[DFT (r2SCAN)] MgNb3C3 (space group I4132, No. 214): volume = 12.8 Å³/atom
[DFT (r2SCAN)] CuSi3P4 (space group Fmm2): volume = 17.9 Å³/atom
[DFT (PBEsol)] Mn5Os (space group P1, No. 1): volume = 11.0 Å³/atom
[r2SCAN+U] SrTi11O20 (space group P-1, No. 2): volume = 11.2 Å³/atom
[r2SCAN+U] Rb2Ce3O6 (space group C2/m): volume = 20.5 Å³/atom
[mBEEF] infinite-layer SrCuO2 (space group P4/mmm): volume = 13.5 Å³/atom
[DFT (r2SCAN)] HfTa3C4 (space group Cmmm, No. 65): volume = 11.4 Å³/atom
[DFT (r2SCAN)] TaRh5Zn4 (space group P4/mmm, No. 123): volume = 13.9 Å³/atom
[r2SCAN+U+rVV10] CsTlFe2Br8 (space group P-1, No. 2): volume = 36.8 Å³/atom
[N12] Ni2Al3 (space group I4/mmm, No. 139): volume = 12.2 Å³/atom
[DFT (r2SCAN)] Sc3Zr3CuTe2 (space group P-62m, No. 189): volume = 22.0 Å³/atom
[r2SCAN+U] Mn2ZrF8 (space group I-4): volume = 12.3 Å³/atom
[r2SCAN+rVV10] (H3O)TcO4 (space group P1, No. 1): volume = 11.0 Å³/atom
[DFT (r2SCAN)] Mg3Au2Cu (space group Cmmm): volume = 16.8 Å³/atom
[rev-vdW-DF2] TiPt2S2Se4 (space group P-3m1, No. 164), (0001) in-plane biaxial strain of +1%: volume = 20.7 Å³/atom
[BEEF-vdW] MgCd3Po4 (space group P-43m): volume = 40.4 Å³/atom
[hybrid DFT (HSE06)] lithium hexafluorostannate (space group P-31m, No. 162): volume = 10.9 Å³/atom
[mBEEF] Ba2CdTeO6 (space group Fm-3m): volume = 14.9 Å³/atom
[DFT (r2SCAN)] Zr4NbGe3 (space group I4/mcm, No. 140): volume = 18.9 Å³/atom
[DFT (r2SCAN)] lithium disulfide (space group P63/mmc, No. 194), (0001) in-plane biaxial strain of +3%: volume = 17.2 Å³/atom
[r2SCAN+rVV10] C14H12ClCuN2O4 (space group C2/c, No. 15): volume = 9.7 Å³/atom
[MACE-MPA-0 (machine-learned potential)] half-Heusler ScAuSn: volume = 23.2 Å³/atom; vs measured: volume 22.04 Å³/atom (diffraction)
[SevenNet-l3i5 (machine-learned potential)] tungsten digermanide (space group I4/mmm, No. 139), (001) in-plane biaxial strain of -1%: volume = 15.2 Å³/atom
[DFT (r2SCAN)] BaNi2In (space group R-3m, No. 166): volume = 23.3 Å³/atom